formula  symmetry  system  theory  result  experiment
In2GaAl2Sb5  I-4m2  -  evGW@r2SCAN  computed band-gap energy 1.18 eV  -
F9Fe2Sc  P-3m1  -  r2SCAN+U  G-modulus 48.8 GPa; modulus of elasticity 127 GPa; ν 0.30; density ρ 3.02 g/cc; bulk modulus (K) 109 GPa; elastic anisotropy index Aᵁ 3.9  -
RuAl(110)/Sn-ended Zr2SnC(0001)  -  -  r2SCAN+rVV10  reversible work per unit area to separate the interface into two free surfaces 3.23 J m-2; effective work of adhesion min(W_sep, 2γ_metal) 3.23 J m-2; wetting angle 79 deg; interfacial distance 2.33 Å  -
Fe2MoPt8  C2/m  -  DFT (r2SCAN)  absolute value of the spin moment μ_S at the Fe site (SOC included) 3.44 μ_B; total spin moment (SOC included) 8.09 μB per formula unit  -
CoGaGe  F-43m  -  SCAN  E_form -0.14 eV/atom  -
BGeLiO4  I-4  (110) plane strained biaxially by +1%  DFT-PBEsol  total (electronic + ionic) dielectric constant 6.6  unstrained BGeLiO4 (I-4): static permittivity = 6.28 (polycrystal, 97% dense, Hakki-Coleman microwave resonator)
GaSF  Pmn21  -  r2SCAN+rVV10 shifted to the HSE06 gap  zero-frequency electronic refractive index 1.96; ε_inf 3.85; index of refraction n for 589 nm light 2.01; long-wavelength birefringence 0.193; optical anisotropy Δn (589 nm) 0.218; V-number 27  -
Ag7Au5  Pmm2  -  DFT (r2SCAN)  plasma frequency 7.86 eV; root mean square (RMS) electron velocity on the Fermi surface 12.6 ×10⁵ m/s; resistivity–mean free path product (ρλ) 10.3 ×10⁻¹⁶ Ω m²; minimum plasma frequency 7.44 eV; highest plasma frequency ω_p in any direction 8.47 eV; resistivity × MFP along the best axis 8.77 ×10⁻¹⁶ Ω m²  -
W(110)/N-ended tungsten carbide-structured TaN(0001)  -  -  r2SCAN+rVV10  reversible work per unit area to separate the interface into two free surfaces 5.77 J m-2; effective work of adhesion min(W_sep, 2γ_metal) 5.77 J m-2; wetting angle 62 deg; interfacial distance 1.52 Å  -
Ga7AlO12  P-1  N on O's site, site 2i at 0.29 0.06 0.28  r2SCAN with HSE06 band edges  E_ZPL (electron capture, initial charge 0) 2.52 eV; Franck–Condon relaxation energy on electron trapping by the 0 charge state 1.23 eV; ⟨ħω⟩ (e⁻ capture, initial q = 0) 62 meV; lower-bound Huang-Rhys factor for capture of an electron by the defect with charge 0 19.8; classical CC-diagram barrier to nonradiative electron trapping by a defect of charge 0 0.34 eV; PL peak position for radiative electron capture by the 0 charge state 1.29 eV  -
CuLa2Pd3Si4  P-4m2  -  DFT (r2SCAN)  DOS(E_F) 0.38 per eV per atom  -
Ag3Ge2  Imma  -  DFT (r2SCAN)  density ρ 7.90 g/cc; E_compound − E_competing phases 82 meV/atom; cohesive energy E_c 3.19 eV/atom; DOS(E_F) 0.18 per eV per atom  -